First-principles data

Q: What does PBEsol give for antifluorite Be2C?
A: The minimum optical phonon frequency ω_min at the Γ point (imaginary modes negative) is 658.4 cm⁻¹, the directionally averaged lattice thermal conductivity κ_L at room temperature is 112.1 W/m·K and the average lattice thermal conductivity of the isotopically pure crystal at room temperature is 113.6 W/m·K.
Experimentally, it has a thermal conductivity of 21 W/(m K) (cubic, 293 K).

Q: What does SevenNet-0 (machine-learned potential) give for trigonal RuAgRh2 (P3m1)?
A: The minimum optical phonon frequency ω_min at the Γ point (imaginary modes negative) is 50.68 cm⁻¹.

Task: estimate the PET-MAD-S 1.6 (machine-learned potential) result for AlB2-type YB2 (-1.5% (10-10) biaxial strain).
Answer: minimum optical phonon frequency ω_min at the Γ point (imaginary modes negative) 336.8 cm⁻¹

Q: What does PET-OMAD-S (machine-learned potential) give for tetragonal Be12Zr (I4/mmm)?
A: The minimum optical phonon frequency ω_min at the Γ point (imaginary modes negative) is 273.9 cm⁻¹.

Task: estimate the PBEsol result for rutile HfO2 (P4_2/mnm).
Answer: minimum optical phonon frequency ω_min at the Γ point (imaginary modes negative) 97.04 cm⁻¹, directionally averaged lattice thermal conductivity κ_L at room temperature 23.68 W/m·K, lattice contribution to the thermal conductivity normal to the c axis at room temperature 19.86 W/m·K, phonon thermal conductivity along the c-axis at room temperature 31.30 W/m·K and average lattice thermal conductivity of the isotopically pure crystal at room temperature 23.80 W/m·K
Measurements on HfO2 (monoclinic, P21/c) find a thermal conductivity of 1.67 W/(m K) (311 K). Measurements on HfO2 (phase not stated) find a thermal conductivity of 1.14 W/(m K) (298 to 698 K).

Task: estimate the PBEsol result for tetragonal ScAlN2 (P-4m2) (-0.75% (100) biaxial strain).
Answer: minimum optical phonon frequency ω_min at the Γ point (imaginary modes negative) 267.4 cm⁻¹, directionally averaged lattice thermal conductivity κ_L at room temperature 83.31 W/m·K, lattice contribution to the thermal conductivity normal to the c axis at room temperature 97.14 W/m·K, phonon thermal conductivity along the c-axis at room temperature 55.66 W/m·K and average lattice thermal conductivity of the isotopically pure crystal at room temperature 83.38 W/m·K

Task: estimate the PBEsol result for monoclinic Ga2Al2P3Sb (Pm).
Answer: minimum optical phonon frequency ω_min at the Γ point (imaginary modes negative) 63.52 cm⁻¹

Task: estimate the PBEsol result for rhombohedral Sc2InGaN4 (R-3m).
Answer: minimum optical phonon frequency ω_min at the Γ point (imaginary modes negative) 90.90 cm⁻¹, directionally averaged lattice thermal conductivity κ_L at room temperature 6.759 W/m·K, lattice contribution to the thermal conductivity normal to the c axis at room temperature 7.920 W/m·K, phonon thermal conductivity along the c-axis at room temperature 4.437 W/m·K and average lattice thermal conductivity of the isotopically pure crystal at room temperature 6.778 W/m·K

Q: What does PBEsol give for cubic Mg2Si (Fm-3m) (biaxially strained by -2.25% in the (001) plane, cell otherwise fixed)?
A: The minimum optical phonon frequency ω_min at the Γ point (imaginary modes negative) is 263.2 cm⁻¹.

Task: estimate the PBEsol result for trigonal PbAs2O6 (P-31m).
Answer: minimum optical phonon frequency ω_min at the Γ point (imaginary modes negative) 84.76 cm⁻¹

Task: estimate the PBEsol result for tetragonal B2NAs (P-4m2).
Answer: minimum optical phonon frequency ω_min at the Γ point (imaginary modes negative) 305.2 cm⁻¹

Task: estimate the PBEsol result for cubic Ge3N4 (I-43d).
Answer: minimum optical phonon frequency ω_min at the Γ point (imaginary modes negative) 143.5 cm⁻¹ and direction-averaged optical dielectric constant 5.821

Task: estimate the PET-OMat-S (machine-learned potential) result for tetragonal TaRhAl2 (P4/mmm) (with the lattice vectors of TaRhCo2).
Answer: minimum optical phonon frequency ω_min at the Γ point (imaginary modes negative) 175.2 cm⁻¹

Task: estimate the PBEsol result for InAl5As6 (P3m1).
Answer: minimum optical phonon frequency ω_min at the Γ point (imaginary modes negative) 33.86 cm⁻¹

Task: estimate the PET-OMAD-S (machine-learned potential) result for TlScSe2 (I4/mcm).
Answer: minimum optical phonon frequency ω_min at the Γ point (imaginary modes negative) 14.14 cm⁻¹

Task: estimate the Tersoff (force field) result for monoclinic GeSi3 (C2) (biaxially strained by -4.5% in the (001) plane, cell otherwise fixed).
Answer: minimum optical phonon frequency ω_min at the Γ point (imaginary modes negative) 150.1 cm⁻¹

Q: What does r2SCAN give for trigonal SrGaSnH (P3m1) (+1.6% (0001) biaxial strain)?
A: The minimum optical phonon frequency ω_min at the Γ point (imaginary modes negative) is 99.07 cm⁻¹.

Task: estimate the SevenNet-0 (machine-learned potential) result for cubic TiNi2Zr (Fm-3m) (with the lattice vectors of TiNi2Al).
Answer: minimum optical phonon frequency ω_min at the Γ point (imaginary modes negative) 128.9 cm⁻¹

Q: What does PBEsol give for cubic LiCaF3 (Pm-3m)?
A: The minimum optical phonon frequency ω_min at the Γ point (imaginary modes negative) is -77.23 cm⁻¹.

Q: What does r2SCAN give for alpha-Ti (+0.8% (0001) biaxial strain)?
A: The minimum optical phonon frequency ω_min at the Γ point (imaginary modes negative) is 149.9 cm⁻¹.

Task: estimate the PET-OMat-S (machine-learned potential) result for trigonal MoTaC2 (P-3m1).
Answer: minimum optical phonon frequency ω_min at the Γ point (imaginary modes negative) 127.4 cm⁻¹

Task: estimate the PBEsol result for CoAgAl2 (Fm-3m).
Answer: minimum optical phonon frequency ω_min at the Γ point (imaginary modes negative) 129.5 cm⁻¹, electron-phonon interaction constant lambda 0.488 and electron MFP at room temperature 8.561 nm

Task: estimate the PBEsol result for smithsonite (ZnCO3) (R-3c).
Answer: minimum optical phonon frequency ω_min at the Γ point (imaginary modes negative) 150.5 cm⁻¹, directionally averaged lattice thermal conductivity κ_L at room temperature 5.192 W/m·K, lattice contribution to the thermal conductivity normal to the c axis at room temperature 5.133 W/m·K, phonon thermal conductivity along the c-axis at room temperature 5.309 W/m·K and average lattice thermal conductivity of the isotopically pure crystal at room temperature 5.266 W/m·K
As measured, it has a thermal conductivity of 3.43 W/(m K) (polycrystal, 97% dense, 308 K, steady state) and a thermal conductivity of 3.47 W/(m K) (polycrystal, 308 K, Birch-type apparatus on machined disks).

Task: estimate the PET-OMAD-S (machine-learned potential) result for NiCuAl2 (P4/mmm).
Answer: minimum optical phonon frequency ω_min at the Γ point (imaginary modes negative) 150.6 cm⁻¹